Simulation summary

We ran r²SCAN+rVV10 on NH4N2SO2F5 [P2_1/m, no. 11] and found that its formation energy relative to the convex hull is 381 meV per atom, its cohesive energy is 3.38 eV atom⁻¹ and its volumetric mass density is 2.32 g/cc.
We ran r²SCAN+rVV10 on Cs2NbBr4F2 [C2/m, no. 12] and found that its formation energy relative to the convex hull is 3 meV per atom, its cohesive energy is 3.97 eV atom⁻¹ and its volumetric mass density is 4.16 g/cc.
When C12H32Er2O22 [P-1, no. 2] is calculated with r²SCAN+rVV10 (remark: 4f levels left out), the formation energy relative to the convex hull is 56 meV per atom and the volumetric mass density is 2.49 g/cc.
When Rb3Tm2BiS6 [C2/m, no. 12] is calculated with r²SCAN+rVV10 (remark: 4f levels left out), the formation energy relative to the convex hull is 0.0 meV per atom and the volumetric mass density is 5.14 g/cc.
Measurements on NaTaO3 (orthorhombic perovskite, Pnma) find a formation enthalpy of -1378 kJ/mol (powder, 298 K, oxide melt solution calorimetry with thermochemical cycle). Measurements on NaTaO3 (perovskite type, Pnma) find a density of 7.119 g/cm³ (X-ray cell volume). When sodium tantalate [Cmcm, no. 63] is calculated with r2SCAN meta-GGA, the formation energy relative to the convex hull is 0.0 meV per atom, the cohesive energy is 6.41 eV atom⁻¹, the volumetric mass density is 7.11 g/cc and the formation energy with SOC is -2.893 eV atom⁻¹.
When BaSr2Fe2N4 [Immm] is calculated with r2SCAN meta-GGA, the formation energy relative to the convex hull is 31 meV per atom, the cohesive energy is 4.45 eV atom⁻¹ and the volumetric mass density is 4.73 g/cc.
Measurements on Zn2TiO4 (spinel, Fd-3m) find a density of 5.12 g/cm³. When zinc orthotitanate [Imma, no. 74] is calculated with r2SCAN meta-GGA, the formation energy relative to the convex hull is 31 meV per atom, the cohesive energy is 5.05 eV atom⁻¹ and the volumetric mass density is 5.34 g/cc.
We ran r²SCAN+rVV10 on BiHg4Se2Cl5 [P2_1/c, no. 14] and found that its formation energy relative to the convex hull is 0.0 meV per atom, its cohesive energy is 2.22 eV atom⁻¹, its volumetric mass density is 6.47 g/cc and its formation energy with SOC is -0.728 eV atom⁻¹.
When rutile-like manganese dicyanamide is calculated with r2SCAN meta-GGA, the formation energy relative to the convex hull is 301 meV per atom, the cohesive energy is 5.49 eV atom⁻¹ and the volumetric mass density is 1.82 g/cc.
We ran r2SCAN meta-GGA on Ac3ScRh2O9 [P-3m1, no. 164] and found that its formation energy relative to the convex hull is 32 meV per atom, its cohesive energy is 6.22 eV atom⁻¹, its volumetric mass density is 9.08 g/cc and its formation energy with SOC is -2.809 eV atom⁻¹.
When K4La3NpTe8 [R-3m, no. 166] is calculated with r²SCAN+rVV10, the formation energy relative to the convex hull is 0.0 meV per atom, the cohesive energy is 4.25 eV atom⁻¹, the volumetric mass density is 5.00 g/cc and the formation energy with SOC is -1.646 eV atom⁻¹.
When CsKNaSb [P-3m1, no. 164] is calculated with r²SCAN+rVV10, the formation energy relative to the convex hull is 11 meV per atom, the cohesive energy is 1.98 eV atom⁻¹, the volumetric mass density is 3.24 g/cc and the formation energy with SOC is -0.578 eV atom⁻¹.
When bismuth metasilicate [C2/c, no. 15] is calculated with r2SCAN meta-GGA, the formation energy relative to the convex hull is 49 meV per atom, the cohesive energy is 4.88 eV atom⁻¹, the volumetric mass density is 7.43 g/cc and the formation energy with SOC is -1.818 eV atom⁻¹.
We ran r2SCAN meta-GGA on Nd3RuO7 [Amm2, no. 38] (remark: 4f levels left out) and found that its formation energy relative to the convex hull is 0.0 meV per atom, its volumetric mass density is 6.97 g/cc and its total magnetic moment without the 4f contribution is 0.00 μB per formula unit.
When LiBa4Mo2N7 [P2/c, no. 13] is calculated with r2SCAN meta-GGA, the formation energy relative to the convex hull is 0.0 meV per atom, the cohesive energy is 4.93 eV atom⁻¹ and the volumetric mass density is 5.46 g/cc.
When Cs2CaNb6Cl18 [R-3, no. 148] is calculated with r²SCAN+rVV10, the formation energy relative to the convex hull is 0.0 meV per atom, the cohesive energy is 4.42 eV atom⁻¹ and the volumetric mass density is 3.80 g/cc.
When C6H5IO [P212121] is calculated with r²SCAN+rVV10, the formation energy relative to the convex hull is 210 meV per atom, the cohesive energy is 4.90 eV atom⁻¹, the volumetric mass density is 2.34 g/cc and the formation energy with SOC is -0.114 eV atom⁻¹.
We ran r²SCAN+rVV10 on Be2Te7Cl6 [Pnnm, no. 58] and found that its formation energy relative to the convex hull is 0.0 meV per atom, its cohesive energy is 3.04 eV atom⁻¹, its volumetric mass density is 4.24 g/cc and its formation energy with SOC is -0.826 eV atom⁻¹.
We ran r²SCAN+rVV10 on C2H5N5 [P3_1, no. 144] and found that its formation energy relative to the convex hull is 206 meV per atom, its cohesive energy is 4.29 eV atom⁻¹ and its volumetric mass density is 1.62 g/cc.
We ran r2SCAN meta-GGA on Li2SrPaF8 [I-4, no. 82] and found that its formation energy relative to the convex hull is 0.0 meV per atom, its cohesive energy is 5.39 eV atom⁻¹, its volumetric mass density is 5.02 g/cc and its formation energy with SOC is -3.859 eV atom⁻¹.
In experiments on IrS2 (Pnma), the cohesive energy is 4.77 eV per atom, the density is 8.43 g/cm³ (300 K) and the formation enthalpy is -138 kJ/mol. We ran r2SCAN meta-GGA on IrS2 [Pnma] and found that its formation energy relative to the convex hull is 0.0 meV per atom, its cohesive energy is 4.86 eV atom⁻¹, its volumetric mass density is 8.43 g/cc and its formation energy with SOC is -0.517 eV atom⁻¹.
When NaInTa(PO4)3 [R3c, no. 161] is calculated with r2SCAN meta-GGA, the formation energy relative to the convex hull is 21 meV per atom, the cohesive energy is 5.61 eV atom⁻¹, the volumetric mass density is 4.07 g/cc and the formation energy with SOC is -2.511 eV atom⁻¹.
When Sr2PaS4 [Pbam] is calculated with r²SCAN+rVV10, the formation energy relative to the convex hull is 19 meV per atom, the cohesive energy is 5.54 eV atom⁻¹, the volumetric mass density is 4.71 g/cc and the formation energy with SOC is -2.245 eV atom⁻¹.
We ran r²SCAN+rVV10 on Rb2PaU2S6 [C2/m, no. 12] and found that its formation energy relative to the convex hull is 36 meV per atom, its cohesive energy is 5.34 eV atom⁻¹, its volumetric mass density is 5.30 g/cc and its formation energy with SOC is -1.784 eV atom⁻¹.
When CrV2Cl6 [P-1, no. 2] is calculated with r²SCAN+U+rVV10, the formation energy relative to the convex hull is 6 meV per atom and the volumetric mass density is 3.10 g/cc.
We ran r²SCAN+U+rVV10 on Tl2Co3F8 [C2/m] and found that its formation energy relative to the convex hull is 62 meV per atom, its volumetric mass density is 5.84 g/cc and its formation energy with SOC is -2.141 eV atom⁻¹.
When Bi4SnS7 [P2_1/m, no. 11] is calculated with r²SCAN+rVV10, the formation energy relative to the convex hull is 26 meV per atom, the cohesive energy is 3.37 eV atom⁻¹, the volumetric mass density is 6.42 g/cc and the formation energy with SOC is -0.339 eV atom⁻¹.
We ran r2SCAN meta-GGA on Li4PtRuO6 [C2, no. 5] and found that its formation energy relative to the convex hull is 42 meV per atom, its cohesive energy is 4.53 eV atom⁻¹, its volumetric mass density is 6.37 g/cc and its formation energy with SOC is -1.595 eV atom⁻¹.
We ran r2SCAN meta-GGA on Nd3VO4Se3 [Pm] (remark: 4f levels left out) and found that its formation energy relative to the convex hull is 135 meV per atom, its volumetric mass density is 6.13 g/cc and its total magnetic moment without the 4f contribution is 2 μB per formula unit.
When In2S5 [C2/c] is calculated with r²SCAN+rVV10, the formation energy relative to the convex hull is 81 meV per atom, the cohesive energy is 3.42 eV atom⁻¹ and the volumetric mass density is 3.87 g/cc.
We ran r²SCAN+U on Bi2Fe2Ga2O9 [Pbam] and found that its formation energy relative to the convex hull is 8 meV per atom, its volumetric mass density is 6.70 g/cc and its formation energy with SOC is -1.695 eV atom⁻¹.
When CsTl3In2Cl6 [C2/m, no. 12] is calculated with r²SCAN+rVV10, the formation energy relative to the convex hull is 51 meV per atom, the cohesive energy is 3.06 eV atom⁻¹, the volumetric mass density is 5.64 g/cc and the formation energy with SOC is -1.265 eV atom⁻¹.